## silicon(IV) oxide (No. 19)
HSE06+BSE results
binding energy of the lowest direct exciton: 1.299 eV
refractive index at 589 nm with excitons: 1.550
measured: SiO2 (amorphous): refractive index = 1.458 (visible); SiO2 (α-quartz, P3121): exciton binding energy = 0.6 eV (single crystal, approximate, absorption edge minus first exciton peak)

## B-Ta2O5 (C2/c)
HSE06+BSE results
remark: doubtful: the reference from which the result counts may be unsound
binding energy of the lowest direct exciton: 0.495 eV

## CAl4Cl6O (No. 160), at 0.5 gigapascals
HSE06+BSE results
binding energy of the lowest direct exciton: 1.439 eV
energy of the lowest bright exciton: 2.072 eV

## CaH2 (Fm-3m), +0.5% biaxial strain in the (001) plane
HSE06+BSE results
binding energy of the lowest direct exciton: 0.560 eV
refractive index at 589 nm with excitons: 2.308

## KBe2F5 (No. 5), uniaxially strained by +0.5% along [001]
HSE06+BSE results
binding energy of the lowest direct exciton: 2.102 eV
energy of the lowest bright exciton: 7.375 eV
refractive index at 589 nm with excitons: 1.377

## Ca2GeF8 (No. 12)
G0W0+BSE results
binding energy of the lowest direct exciton: 2.088 eV
energy of the lowest bright exciton: 8.028 eV
refractive index at 589 nm with excitons: 1.481

## carbonyl sulphide (No. 160), at 2 gigapascals
G0W0+BSE results
binding energy of the lowest direct exciton: 3.215 eV
energy of the lowest bright exciton: 7.213 eV
refractive index at 589 nm with excitons: 1.730
measured: COS (R3m): refractive index = 1.574 (film, at 670 nm, 50 K, two-angle laser interferometry)

## Na3SeO4F (No. 140)
HSE06+BSE results
binding energy of the lowest direct exciton: 2.171 eV
refractive index at 589 nm with excitons: 1.620

## B4PN3 (No. 44)
G0W0+BSE results
binding energy of the lowest direct exciton: 0.344 eV
energy of the lowest bright exciton: 3.221 eV
refractive index at 589 nm with excitons: 2.478

## Mg2AlBiO6 (No. 146), +0.8% (0001) biaxial strain
HSE06+BSE results
binding energy of the lowest direct exciton: 0.539 eV
refractive index at 589 nm with excitons: 2.216

## Mg3Sn2ZnO6 (Pm)
HSE06+BSE results
binding energy of the lowest direct exciton: 0.471 eV
energy of the lowest bright exciton: 2.388 eV

## CaLa2SnO6 (No. 148)
G0W0+BSE results
remark: doubtful
binding energy of the lowest direct exciton: 0.625 eV
energy of the lowest bright exciton: 6.158 eV
refractive index at 589 nm with excitons: 2.043

## PbTiAs2O8 (C2/m), +4.5% biaxial strain in the (010) plane, other dimensions held
HSE06+BSE results
binding energy of the lowest direct exciton: 0.994 eV
refractive index at 589 nm with excitons: 2.120

## cubic CaZrF6 (Fm-3m), +0.8% biaxial strain in the (001) plane
HSE06+BSE results
binding energy of the lowest direct exciton: 3.715 eV
energy of the lowest bright exciton: 6.478 eV
refractive index at 589 nm with excitons: 1.464

## zirconium(IV) silicate (No. 141), +1% (110) biaxial strain
HSE06+BSE results
binding energy of the lowest direct exciton: 0.898 eV
energy of the lowest bright exciton: 5.840 eV
refractive index at 589 nm with excitons: 2.039
measured: unstrained ZrSiO4 (zircon, I41/amd): refractive index = 1.96

## Na5CuO2Te (No. 123), sheared by +2.4% between the [100] and [001] axes
HSE06+BSE results
binding energy of the lowest direct exciton: 1.675 eV

## Sr2SCl2 (No. 166)
HSE06+BSE results
binding energy of the lowest direct exciton: 1.019 eV
energy of the lowest bright exciton: 4.258 eV
refractive index at 589 nm with excitons: 1.995

## C7H5P (No. 7), at 1.5 gigapascals
HSE06+BSE results
binding energy of the lowest direct exciton: 1.311 eV
energy of the lowest bright exciton: 2.561 eV

## CsHF (No. 12)
HSE06+BSE results
binding energy of the lowest direct exciton: 1.513 eV
energy of the lowest bright exciton: 5.827 eV
refractive index at 589 nm with excitons: 1.553

## GaPOS3 (No. 1), uniaxially strained by +1.2% along [001]
G0W0+BSE results
binding energy of the lowest direct exciton: 0.621 eV
energy of the lowest bright exciton: 4.805 eV
refractive index at 589 nm with excitons: 2.213

## SrLa2PbO6 (No. 148)
HSE06+BSE results
remark: doubtful
binding energy of the lowest direct exciton: 0.965 eV
energy of the lowest bright exciton: 3.854 eV
refractive index at 589 nm with excitons: 2.111

## magnesium metagermanate (No. 11), at 3 gigapascals
HSE06+BSE results
binding energy of the lowest direct exciton: 0.656 eV
energy of the lowest bright exciton: 4.730 eV
refractive index at 589 nm with excitons: 1.812
measured: MgGeO3 (phase not stated) at ambient pressure: refractive index = 1.759 (at 589 nm, greatest principal value)

## NaLiMoO4 (No. 82)
G0W0+BSE results
binding energy of the lowest direct exciton: 3.533 eV
energy of the lowest bright exciton: 4.938 eV
refractive index at 589 nm with excitons: 1.643

## Ca2AuO2Cl (No. 166)
HSE06+BSE results
binding energy of the lowest direct exciton: 0.713 eV
energy of the lowest bright exciton: 3.392 eV
refractive index at 589 nm with excitons: 2.229

## GeH2Br2 (C2/m)
HSE06+BSE results
binding energy of the lowest direct exciton: 0.505 eV
refractive index at 589 nm with excitons: 2.516

## B1 burnt lime, uniaxially strained by +1.2% along [110]
HSE06+BSE results
binding energy of the lowest direct exciton: 0.476 eV
energy of the lowest bright exciton: 5.161 eV
refractive index at 589 nm with excitons: 2.018
measured: unstrained CaO (Fm-3m): refractive index = 1.837 (single crystal, at 589 nm, 298 K)

## Rb2KCl3 (No. 164)
HSE06+BSE results
binding energy of the lowest direct exciton: 1.130 eV
energy of the lowest bright exciton: 5.122 eV
refractive index at 589 nm with excitons: 1.686

## silicon(IV) selenide (No. 164)
HSE06+BSE results
binding energy of the lowest direct exciton: 0.242 eV

## Rb2TlNO4 (No. 44)
HSE06+BSE results
binding energy of the lowest direct exciton: 0.856 eV
energy of the lowest bright exciton: 3.808 eV
refractive index at 589 nm with excitons: 2.055

## Na2SeO4 (I-42m)
HSE06+BSE results
binding energy of the lowest direct exciton: 3.073 eV
energy of the lowest bright exciton: 4.463 eV
refractive index at 589 nm with excitons: 1.576
measured: Na2SeO4 (Fddd): refractive index = 1.52 (powder, at 589 nm, middle principal value, grain immersion)

## sulfur(VI) oxide (No. 14), +3% (010) biaxial strain
G0W0+BSE results
binding energy of the lowest direct exciton: 2.452 eV
energy of the lowest bright exciton: 7.845 eV
refractive index at 589 nm with excitons: 1.572

## Li4HF3 (No. 221), uniaxially strained by +0.75% along [111]
HSE06+BSE results
binding energy of the lowest direct exciton: 1.664 eV
energy of the lowest bright exciton: 6.926 eV
refractive index at 589 nm with excitons: 1.597